According to r2SCAN+rVV10, Y2Cs3Br9 (R-3c) has a calculated band gap of 4.35 eV.
According to r2SCAN meta-GGA, PdZrAs (Pmmn) has a Zr 4d partial density of states at the Fermi level per eV per Zr atom of 0.79, a Pd 4d partial density of states at the Fermi level per eV per Pd atom of 0.17, an As 4s partial density of states at the Fermi level per eV per As atom of 0.012 and an As 4p partial density of states at the Fermi level per eV per As atom of 0.064.
According to DFT (PBEsol), CuEuSF (P4/nmm) (-1% strain applied along the [001] axis) has a volume per atom of 15.5 Å3/atom. Experimentally, unstrained CuEuSF (P4/nmm) has a volume of 16.85 Å³/atom (diffraction).
At the rSCAN level, ZnPbMg2Se4 (I-42m) shows a calculated band gap of 1.68 eV.
According to r2SCAN meta-GGA, Sc2YAs (Cmcm) has an elastic stiffness constant C44 of 38.0 GPa, an elastic stiffness constant C55 of 61.7 GPa and an elastic stiffness constant C66 of 56.4 GPa.
At the r2SCAN+rVV10 level, Pm-3m NiAl(110) with a Pm-3m BaZrO3(110) overlayer (remark: an idealized interface; this method failed its lab check) shows an inverse interfacial capacitance density in the optical limit of 0.2 m²/F and a clamped-ion equivalent oxide thickness change ΔEOT of 0.1 Å.
At the r2SCAN meta-GGA level, In9Sc2Ca (P4/mmm) shows a ratio of absorption cross-section to particle volume for a small sphere suspended in water at wavelengths of 400 to 700 nm of 13 μm²/μm³ and a ratio of absorption cross-section to particle volume for a small sphere suspended in water at wavelengths of 700 to 1350 nm of 2.8 μm²/μm³.
According to DFT (PBEsol), AlInPSb (Pmc21) (remark: doubtful) has an average high-frequency dielectric constant of 12.02 and a mean long-wavelength refractive index of 3.468.
According to r2SCAN meta-GGA, Co2YLa2 (C2/c) has a V_zz(Co) of 5.41 ×10²¹ V/m², an asymmetry parameter of the electric field gradient at Co of 0.53, a Co quadrupolar coupling constant C_Q (absolute value) of 55.0 MHz and a maximum cobalt nuclear quadrupole resonance (NQR) frequency of 11.4 MHz.
According to r2SCAN with spin–orbit coupling, TaZrBa2S6 (P21/c) (remark: The undoped crystal's own electrons and holes change the coefficient by 10 μV/K or more up to 10²¹ per cm³ at 300 K, up to 10²¹ at 600 K and up to 10²¹ at 900 K, and the second set's often at heavier doping and lower temperature too. Those values, of which some even have their sign reversed, hang on the overlap, and on giving electrons and holes the same relaxation time. r2SCAN can close a real gap. HSE06 gives these bands no gap) has a σ_3/τ (undoped, 300 K) of 190 ×10¹⁸ per Ω m s, a σ_3/τ (undoped, 600 K) of 190 ×10¹⁸ per Ω m s and a σ_3/τ (undoped, 900 K) of 190 ×10¹⁸ per Ω m s.
According to r2SCAN meta-GGA, the (110) surface of Th2C3 (I-43d) has an E_surf of 1.31 J/m^2.
At the DFT (PBEsol) level, Pd5MnP (P4/mmm) shows a volume per atom of 14.5 Å3/atom.
According to r2SCAN+rVV10, C8H4IMnO3 (P212121) has an energy above the hull (EAH) of 371 meV atom⁻¹, a cohesive energy (E_coh) of 5.24 eV per atom, a calculated density of 2.44 g/cm^3 and a spin-orbit-corrected formation energy per atom of -0.272 eV per atom.
According to r2SCAN+rVV10, the (0 1 0) facet of AlLaBa2Se5 (Cmc21) (Se-terminated, with Se beneath) has an E_surf of 0.57 J/m^2.
At the DFT (PBEsol) level, TaTl2Cl6 (P-3m1) shows a DOS within ~0.4 eV of E_F of 0.692 states/eV per atom, a polycrystalline shear modulus in the Voigt-Reuss-Hill approximation of 4.04 GPa, an E_VRH of 10.96 GPa, a c11 of 35.91 GPa, a c12 of 13.29 GPa and a c13 of 2.47 GPa.
At the r2SCAN meta-GGA level, Al2BeSiO6 (Pnma) shows a calculated density of 3.88 g/cm^3, a decomposition energy (negative if stable) of 80 meV atom⁻¹ and a cohesive energy (E_coh) of 6.36 eV per atom.
According to r2SCAN meta-GGA, Al5Zn6Ag (C2/m) has a resistivity–mean free path product along the worst axis of 9.61 ×10⁻¹⁶ Ω m².
At the r2SCAN+rVV10 level, C32H20N4 (P-1) shows a m_e* of 2.60 m₀.
According to r2SCAN meta-GGA, tetragonal perovskite strontium tin oxide has an energy above the hull (EAH) of 7 meV atom⁻¹, a cohesive energy (E_coh) of 5.19 eV per atom, a calculated density of 6.38 g/cm^3 and a spin-orbit-corrected formation energy per atom of -2.470 eV per atom. In experiments on SrSnO3 (orthorhombic, Pnma), the density is 6.56 g/cm³ (powder, X-ray density).
According to HSE06 hybrid DFT, InTaHf2C (P4/mmm) (remark: without LO-TO splitting) has a top zone-centre optical mode of 687 1/cm.
At the r2SCAN+U level, Mg3GeO5 (R-3m) (spin polarisation off) shows an enthalpy of formation of -2.74 eV per atom.
At the r2SCAN meta-GGA level, In4Sn3O12 (P-1) shows a bulk modulus B of 181 GPa.
According to r2SCAN meta-GGA, TaVIr2Si2 (Pm) has a Si 3p electron count per atom (filled states) of 3.0 and a DOS-weighted average of E − E_VBM over occupied Si 3p states of -3.36 eV.
According to HSE06 hybrid DFT, a Cu dopant on a Hf site (CuHf) in Al2HfO5 glass (remark: this method missed its lab check; a learned potential made the glass; only 3 of 6 sites gave a value) has a σ of the vertical level E − E_V over sites, q = -1 → 0 of 0.12 eV.
At the r2SCAN meta-GGA level, PdCoTi2 (P4/mmm) shows a modulus of rigidity of 51.2 GPa, a Young's modulus of 139 GPa, a Poisson's ratio of 0.35, a calculated density of 7.44 g/cm^3, a bulk modulus −V(∂P/∂V) of 159 GPa and a universal anisotropy factor A_U of 0.54.
According to r2SCAN+U shifted to the HSE06 gap, 15R-barium manganese trioxide has a RI (long-wavelength limit) of 2.23, an ε_∞ of 4.96, a refractive index n (λ = 589 nm) of 2.33, a birefringence Δn at long wavelengths of 0.178, a birefringence Δn at 589 nm of 0.212 and an Abbe coefficient of 16.
At the r2SCAN meta-GGA level, the (1 0 0) facet of AlZr3Ge2Si3 (Fdd2) shows an E_surf of 1.46 J/m^2.
At the r2SCAN meta-GGA level, GaMn2TiC2 (P63/mmc) shows a Mn quadrupolar coupling constant C_Q (absolute value) of 10.5 MHz, a maximum manganese nuclear quadrupole resonance (NQR) frequency of 3.14 MHz, a V_zz(Ga) of -10.2 ×10²¹ V/m², an asymmetry parameter of the electric field gradient at Ga of 0.00, a Ga quadrupolar coupling constant C_Q (absolute value) of 42.1 MHz and a maximum gallium nuclear quadrupole resonance (NQR) frequency of 21.0 MHz.
At the r2SCAN meta-GGA level, Ni4Sb3Se5 (R3) shows a Ni 3d partial density of states at the Fermi level per eV per Ni atom of 0.62, a Sb 5s partial density of states at the Fermi level per eV per Sb atom of 0.081, a Sb 5p partial density of states at the Fermi level per eV per Sb atom of 0.27 and a Se 4p partial density of states at the Fermi level per eV per Se atom of 0.45.
According to DFT (PBEsol), In4N3Sb (Pm) has a lowest zone-center optical phonon frequency (negative if imaginary) of 44.30 1/cm.
At the r2SCAN meta-GGA level, Pd6YCa (P-6m2) shows a plasma frequency ω_p of 3.78 eV, an rms Fermi velocity ⟨v_F²⟩^(1/2) of 4.81 ×10⁵ m/s, a ρ·λ of 19.1 ×10⁻¹⁶ Ω m², a minimum plasma energy ħω_p of 3.75 eV, a plasma frequency along the direction where it is highest of 3.84 eV and an electrical resistivity times electron mean free path (ρ·λ) for transport along the best axis of 15.9 ×10⁻¹⁶ Ω m².
At the r2SCAN meta-GGA level, Rb2Al2O(BO3)2 (P21/c) shows an energy above the hull (EAH) of 0.0 meV atom⁻¹, a cohesive energy (E_coh) of 5.96 eV per atom and a calculated density of 3.07 g/cm^3.